Computed values

Within DFT (r2SCAN), Mg14ZnBi (P-6m2, hexagonal) is found to have a formation energy relative to the convex hull of 56 meV per atom, a cohesive energy of the solid of 1.74 eV atom⁻¹, a DOS at E_F of 0.36 per eV per atom, a Sommerfeld parameter γ from the bare DOS at E_F of 13.6 mJ/(mol K²), a ρ_calc of 2.86 g cm⁻³ and a formation energy E_f calculated with spin–orbit coupling (SOC) of -0.004 eV atom⁻¹.
Within r2SCAN+rVV10, amorphous Ge26Te16S58 (remark: a learned potential made the glass) is found to have a vibrational entropy at 300 K of 4.08 k_B per atom and a zero-point energy of 38.7 meV per atom.
Within r2SCAN+U, Ca5VO6 (C2/m, monoclinic) is found to have a 50 K vibrational entropy of 5 J/(mol K), a 100 K vibrational entropy of 38 J/(mol K), a 200 K vibrational entropy of 140 J/(mol K), a 298 K vibrational entropy of 232 J/(mol K), a 600 K vibrational entropy of 420 J/(mol K) and a 1000 K vibrational entropy of 569 J/(mol K).
Ni3S2 (Cmcm, orthorhombic) was studied in PBEsol+DMFT, where its γ_el equals 12.250 mJ/(mol K²). Experimentally, Ni3S2 (R32) has a Sommerfeld coefficient of 8.1 mJ/(mol K²) (at low temperatures, by heat-pulse calorimetry).
ZrRu2P2 (I4/mmm, tetragonal) was studied in DFT (r2SCAN), where its formation energy relative to the convex hull equals 63 meV per atom, its cohesive energy of the solid equals 5.94 eV atom⁻¹, its DOS at E_F equals 0.34 per eV per atom, its Sommerfeld parameter γ from the bare DOS at E_F equals 3.95 mJ/(mol K²) and its ρ_calc equals 8.08 g cm⁻³.
Within r2SCAN+rVV10, CsAmS4 (P4/nbm) is found to have a formation energy relative to the convex hull of 13 meV per atom, a cohesive energy of the solid of 3.92 eV atom⁻¹, a DOS at E_F of 0.48 per eV per atom, a Sommerfeld parameter γ from the bare DOS at E_F of 6.84 mJ/(mol K²), a ρ_calc of 5.39 g cm⁻³ and a formation energy E_f calculated with spin–orbit coupling (SOC) of -1.318 eV atom⁻¹.
La2HfRh4Ge3 (P-4m2, tetragonal) was studied in DFT (r2SCAN), where its formation energy relative to the convex hull equals 16 meV per atom, its cohesive energy of the solid equals 5.73 eV atom⁻¹, its DOS at E_F equals 0.44 per eV per atom, its Sommerfeld parameter γ from the bare DOS at E_F equals 10.3 mJ/(mol K²), its ρ_calc equals 9.39 g cm⁻³ and its formation energy E_f calculated with spin–orbit coupling (SOC) equals -0.963 eV atom⁻¹.
AuSn4 (I41/a, tetragonal) was studied in DFT (r2SCAN), where its formation energy relative to the convex hull equals 135 meV per atom, its cohesive energy of the solid equals 3.22 eV atom⁻¹, its DOS at E_F equals 0.46 per eV per atom, its Sommerfeld parameter γ from the bare DOS at E_F equals 5.40 mJ/(mol K²), its ρ_calc equals 8.55 g cm⁻³ and its formation energy E_f calculated with spin–orbit coupling (SOC) equals 0.078 eV atom⁻¹. When AuSn4 (η, Aea2) is measured, the formation enthalpy is -38.7 kJ/mol (273 K). When AuSn4 (η, PtSn4 type, Aea2) is measured, the density is 9.2 g/cm³.
Within DFT (r2SCAN), TaPt3 (Pmmn, orthorhombic) is found to have a C_V at 50 K of 41.2 J/(mol K), a C_V at 100 K of 76.8 J/(mol K), a C_V at 200 K of 93.2 J/(mol K), a C_V at 298 K of 96.8 J/(mol K), a C_V at 600 K of 99.2 J/(mol K) and a C_V at 1000 K of 99.6 J/(mol K).
Within DFT (r2SCAN), Ba2Al2Ge2P (C2/m) is found to have a formation energy relative to the convex hull of 88 meV per atom, a cohesive energy of the solid of 3.87 eV atom⁻¹, a DOS at E_F of 0.55 per eV per atom, a Sommerfeld parameter γ from the bare DOS at E_F of 9.10 mJ/(mol K²) and a ρ_calc of 4.46 g cm⁻³.
B2 CoGa (Pm-3m) was studied in PBEsol+DMFT, where its γ_el equals 3.806 mJ/(mol K²).
Within r2SCAN, harmonic, at constant volume, K2PtAs2 (Cmcm, orthorhombic) is found to have a harmonic vibrational heat capacity at 298 K calculated with r2SCAN of 120.5 J/(mol K).
Within r2SCAN, quasi-harmonic to first order, at constant pressure, with the electrons' part, if any, Cu13Al3 (Amm2, orthorhombic) is found to have a r2SCAN isobaric heat capacity at 300 K of 386 J/(mol K).
Within DFT (r2SCAN), Y2Cu4Ga3Ge (P-4m2) is found to have a formation energy relative to the convex hull of 52 meV per atom, a cohesive energy of the solid of 4.10 eV atom⁻¹, a DOS at E_F of 0.40 per eV per atom, a Sommerfeld parameter γ from the bare DOS at E_F of 9.4 mJ/(mol K²) and a ρ_calc of 7.06 g cm⁻³.
kyawthuite (BiSbO4) (C2/c, monoclinic) was studied in DFT (r2SCAN), where its C_V at 50 K equals 21.0 J/(mol K), its C_V at 100 K equals 50.4 J/(mol K), its C_V at 200 K equals 92.4 J/(mol K), its C_V at 298 K equals 114.6 J/(mol K), its C_V at 600 K equals 138.6 J/(mol K) and its C_V at 1000 K equals 145.2 J/(mol K).
Au8In (I4/mmm, tetragonal) was studied in DFT (r2SCAN), where its formation energy relative to the convex hull equals 3 meV per atom, its cohesive energy of the solid equals 3.37 eV atom⁻¹, its DOS at E_F equals 0.28 per eV per atom, its Sommerfeld parameter γ from the bare DOS at E_F equals 6.03 mJ/(mol K²), its ρ_calc equals 17.43 g cm⁻³ and its formation energy E_f calculated with spin–orbit coupling (SOC) equals -0.058 eV atom⁻¹.
Within DFT (r2SCAN), Ga8As7N (F-43m, cubic) is found to have a C_V at 50 K of 101 J/(mol K), a C_V at 100 K of 222 J/(mol K), a C_V at 200 K of 331 J/(mol K), a C_V at 298 K of 365 J/(mol K), a C_V at 600 K of 390 J/(mol K) and a C_V at 1000 K of 395 J/(mol K).
Within DFT (r2SCAN), AgBi4F13 (I-4) is found to have a 50 K vibrational entropy of 68 J/(mol K), a 100 K vibrational entropy of 185 J/(mol K), a 200 K vibrational entropy of 396 J/(mol K), a 298 K vibrational entropy of 549 J/(mol K), a 600 K vibrational entropy of 846 J/(mol K) and a 1000 K vibrational entropy of 1071 J/(mol K).
TaRu3(0001) surface (P63/mmc, hexagonal) (4.3 Å film) was studied in PBEsol+DMFT, where its γ_el equals 14.148 mJ/(mol K²).
YSc2Al3N6 (P3m1, trigonal) was studied in PET-OMAD-S (machine-learned potential), where its lowest ω_opt(Γ) (< 0 if imaginary) equals 102.7 cm-1, its mean linear thermal expansivity at 300 K equals 9.332 ppm/K, its Grüneisen parameter at 300 K equals 1.969, its Cp (300 K) equals 228.2 J/(mol K) and its 298.15 K entropy equals 192.8 J/(mol K).
Within DFT (PBEsol), AgAl (Pmmn, orthorhombic) is found to have a mean linear thermal expansivity at 300 K of 17.06 ppm/K, a Grüneisen parameter at 300 K of 2.213, a Cp (300 K) of 48.86 J/(mol K) and a 298.15 K entropy of 68.48 J/(mol K).
schafarzikite-type NiSb2O4 was studied in a learned potential, harmonic, on a structure that the potential relaxed and DFT didn't, where its upper-to-lower edge frequency ratio of the lowest phonon band gap (machine-learning potential, 1 if no gap) equals 1.02, its E_ZP (ML potential) equals 61.7 meV per atom and its vibrational contribution to the entropy at T = 298 K (ML potential) equals 160.3 J/(mol K).
Y5Ge3O (P63/mcm, hexagonal) was studied in DFT (r2SCAN), where its formation energy relative to the convex hull equals 7 meV per atom, its cohesive energy of the solid equals 5.41 eV atom⁻¹, its DOS at E_F equals 0.34 per eV per atom, its Sommerfeld parameter γ from the bare DOS at E_F equals 7.20 mJ/(mol K²) and its ρ_calc equals 5.82 g cm⁻³.
AlZr4N2S (P-6m2, hexagonal) was studied in DFT (r2SCAN), where its formation energy relative to the convex hull equals 81 meV per atom, its cohesive energy of the solid equals 6.36 eV atom⁻¹, its DOS at E_F equals 0.34 per eV per atom, its Sommerfeld parameter γ from the bare DOS at E_F equals 6.40 mJ/(mol K²) and its ρ_calc equals 5.98 g cm⁻³.
chalcopyrite CdGeP2 (I-42d) was studied in PET-OMAD-S (machine-learned potential), where its mean linear thermal expansivity at 300 K equals 5.107 ppm/K, its Grüneisen parameter at 300 K equals 0.653, its Cp (300 K) equals 89.64 J/(mol K) and its 298.15 K entropy equals 123.16 J/(mol K). When it is measured, the linear thermal expansion coefficient is 3.2 10⁻⁶/K (300 K) and the standard entropy is 135.6 J/(mol K).
Pd3Al2Sn3 (R-3m) was studied in PBEsol+DMFT, where its γ_el equals 6.680 mJ/(mol K²).
Hf2CoPt9 (P4/mmm, tetragonal) was studied in DFT (r2SCAN), where its formation energy relative to the convex hull equals 3 meV per atom, its cohesive energy of the solid equals 6.52 eV atom⁻¹, its DOS at E_F equals 0.54 per eV per atom, its Sommerfeld parameter γ from the bare DOS at E_F equals 15.4 mJ/(mol K²), its ρ_calc equals 19.28 g cm⁻³ and its formation energy E_f calculated with spin–orbit coupling (SOC) equals -0.785 eV atom⁻¹.
Within DFT (r2SCAN), Ba4RhO6 (R-3c, rhombohedral) is found to have a 50 K vibrational entropy of 34 J/(mol K), a 100 K vibrational entropy of 101 J/(mol K), a 200 K vibrational entropy of 220 J/(mol K), a 298 K vibrational entropy of 310 J/(mol K), a 600 K vibrational entropy of 488 J/(mol K) and a 1000 K vibrational entropy of 626 J/(mol K).
Sc2MgAu4Zn (R-3m, rhombohedral) was studied in DFT (r2SCAN), where its formation energy relative to the convex hull equals 24 meV per atom, its cohesive energy of the solid equals 3.82 eV atom⁻¹, its DOS at E_F equals 0.46 per eV per atom, its Sommerfeld parameter γ from the bare DOS at E_F equals 8.72 mJ/(mol K²), its ρ_calc equals 11.25 g cm⁻³ and its formation energy E_f calculated with spin–orbit coupling (SOC) equals -0.729 eV atom⁻¹.
Within DFT (r2SCAN), Y3Ga4 (Cmcm, orthorhombic) is found to have a formation energy relative to the convex hull of 77 meV per atom, a cohesive energy of the solid of 4.08 eV atom⁻¹, a DOS at E_F of 0.50 per eV per atom, a Sommerfeld parameter γ from the bare DOS at E_F of 8.19 mJ/(mol K²) and a ρ_calc of 5.83 g cm⁻³.
Zr2Co2Sn (P4/mbm, tetragonal) was studied in DFT (r2SCAN), where its formation energy relative to the convex hull equals 20 meV per atom, its cohesive energy of the solid equals 5.22 eV atom⁻¹, its DOS at E_F equals 0.29 per eV per atom, its Sommerfeld parameter γ from the bare DOS at E_F equals 3.45 mJ/(mol K²), its ρ_calc equals 7.99 g cm⁻³ and its formation energy E_f calculated with spin–orbit coupling (SOC) equals -0.401 eV atom⁻¹.
Within r2SCAN+rVV10, Sr3US6 (R-3c) is found to have a C_V at 50 K of 78 J/(mol K), a C_V at 100 K of 158 J/(mol K), a C_V at 200 K of 216 J/(mol K), a C_V at 298 K of 233 J/(mol K), a C_V at 600 K of 245 J/(mol K) and a C_V at 1000 K of 248 J/(mol K).